Computed values

crystal & space group & case & method & calculated band gap E_g [eV] & experiment \\
\hline
WO2Cl2 & Cmcm & - & HSE & 3.54 & WO2Cl2 (Cc): band gap = 2.8 eV (UV-vis diffuse reflectance) \\
triclinic C16H8F6O6S2 & P-1 & - & HSE & 2.53 & - \\
monoclinic RbZnH2Se2O6Br & P2/c & - & r²SCAN & 4.69 & - \\
rhombohedral ordered HgSe0.8Te0.2 & R3m & +1.2% [0001] uniaxial strain & HSE & 0.00 & - \\
diamond cubic Si & Fd-3m & - & HSE & 1.14 & band gap = 1.14 eV (undoped) \\
orthorhombic ordered Mg0.4Zn0.6Se0.2S0.2Te0.6 & C2221 & - & GW (G0W0@r2SCAN) & 2.97 & - \\
tetragonal AgH4MoNSe4 & I-4 & in the unit cell of AgH4MoNS4 & MS2 & 1.00 & - \\
trigonal AgYS2 & P-3m1 & - & HSE & 2.44 & - \\
trigonal Mo3TaTi2 & P3m1 & - & HSE & 0.00 & - \\
orthorhombic Co2HfY2 & Immm & - & r²SCAN & 0.00 & - \\
cubic silicon diphosphide & - & - & HSE06+D3 & 0.00 & SiP2 (phase not stated): band gap = 2.0 eV \\
tetragonal LaAgGe2Al & I-4m2 & - & HSE & 0.00 & - \\
triclinic Ni2Pd13 & P-1 & - & HSE & 0.00 & - \\
rhombohedral Pd2MgSr & R-3m & - & r²SCAN & 0.00 & - \\
monoclinic VCsN2 & C2/c & - & r²SCAN & 1.17 & - \\
quaternary Heusler CoFeMnGe & - & - & HSE & 0.00 & band gap = 0 eV (metallic, no gap) \\